When Na3PS4 (P-421c) is measured, the volume is 21.44 Å³/atom (300 K, diffraction). Calculations on t-Na$_{3}$PS$_{4}$ with PBE+D3 yield a cell volume per atom of 20.3 Å^3/atom. Calculations on Sb-121 Moessbauer spectrometry of monoclinic InSbSe (space group Pm) with r2SCAN+rVV10 yield a mean isomer shift δ with respect to InSb of -2.30 mm/s. With r2SCAN+rVV10, we obtain for triclinic Li(H$_{2}$SO$_{4}$)$_{3}$(HSO$_{4}$) (space group P1) an effective mass of electrons in the layer plane of 0.60 m_0, a density-of-states mass of conduction electrons of 0.57 m_0, an effective density of states in the conduction band at room temperature of 1.1e+19 cm⁻³, an energy difference between the first and second conduction bands of 1.56 eV, an effective hole mass of 35 m_0 and an in-plane hole effective mass of 48 m_0. With r2SCAN, we obtain for a V$_{\mathrm{N}}$-Sc$_{\mathrm{Ga}}$ pair in wurtzite GaN (space group P6$_{3}$mc) a relative energy of the most stable configuration found at 3.23 Å separation (q = +3, closest pair set to zero) of -0.28 eV, a relative energy of the most stable configuration found at 3.73 Å separation (q = +3, closest pair set to zero) of -0.22 eV, a relative energy of the most stable configuration found at 3.74 Å separation (q = +3, closest pair set to zero) of -0.11 eV and a relative energy of the most stable configuration found at 4.54 Å separation (q = +3, closest pair set to zero) of -0.06 eV. Calculations on tetragonal Cu$_{15}$In$_{4}$ (space group P4/mmm) with AM05 yield a density of electronic states g(E) within roughly 0.4 eV on either side of the Fermi level of 0.313 states/eV per atom. Calculations on tetragonal ErCoGe (space group P4/nmm) with r2SCAN yield a density of 9.19 g/cm³, an energy above the lowest-energy combination of other phases of -3 meV/atom and a total DOS at the Fermi energy of 0.33 per eV per atom. With r2SCAN+rVV10 with HSE06 band edges, we obtain for the polar orthorhombic hafnia-structured ZrO$_{2}$ (210)–Rh (001) interface an n-type Schottky barrier of 2.29 eV. Calculations on Ba2Si3Te2O12 (space group Fdd2) with HSE06 yield a computed minimum vertical gap between the valence and conduction bands of 4.67 eV and a computed energy gap including spin-orbit interaction of 4.48 eV. With PBEsol, we obtain for a thin (010)-oriented layer of YPd$_{6}$Zn$_{5}$ (about 12 Å thick ({110} on the underlying tetragonal axes), with Ni for the outermost Pd) a mean NN distance of 2.592 angstrom, a thickness between the outermost atoms of 10.45 angstrom and a distance from a substituted site to the nearest host atom in the film of 2.422 angstrom. Calculations on triclinic C$_{12}$H$_{12}$F$_{6}$N$_{4}$Si (space group P$\bar{1}$) with r2SCAN+rVV10 yield an electron effective mass at 13° from the a axis of 1.1 m_0, an electron effective mass at 16° from the normal to the ac plane of 5.7 m_0 and an electron mass 6° off the ab-plane normal of 14 m_0. Calculations on tetragonal ordered Hf$_{0.5}$Zr$_{4.5}$Sn (space group P4/mmm) with r2SCAN yield an average QTAIM atomic volume of Hf of 24.2 Å3, an average QTAIM atomic volume of Zr of 20.6 Å3 and an average QTAIM atomic volume of Sn of 31.0 Å3. With HSE06, we obtain for a neutral O vacancy (site 2 of 4) in Ba4Sc3O10 (space group I4/mmm) (34-atom cell, from the pure elements) (remark: doubtful: it includes the strain energy of another functional's geometry) a defect formation energy of -1.80 eV. With r2SCAN, we obtain for monoclinic Sr$_{3}$Zn$_{2}$P$_{4}$ (space group C2/m) (at 300 K) a κ$_{L}$ of 3.3 W/(m K), a lattice thermal conductivity κ$_{pure}$ of isotopically pure material of 3.3 W/(m K), a lattice thermal conductivity κ$_{L}$ for 100 nm grains of 2.4 W/(m K), a lattice thermal diffusivity α$_{L}$ of 2.0 mm²/s, a C$_{V}$/V of 1.69 MJ/(m³ K) and a heat-capacity-weighted anharmonic linewidth (% of frequency) of 2.0. Calculations on the (110) surface of BaCa4Te5 (space group C2/m) (8.6 Å film) with r2SCAN yield a conduction band minimum below the vacuum level of 2.72 eV. With r2SCAN, we obtain for orthorhombic Sr$_{3}$Mg$_{3}$Zn$_{8}$ (space group Immm) an ε′(633 nm) of -17 and an imaginary permittivity ε″ at 633 nm of 16. Calculations on the tetragonal TiVO$_{4}$ (1 1 0) surface (space group I4$_{1}$md) (11.4 Å film) with LDA yield a computed bandgap energy of 0.00 eV.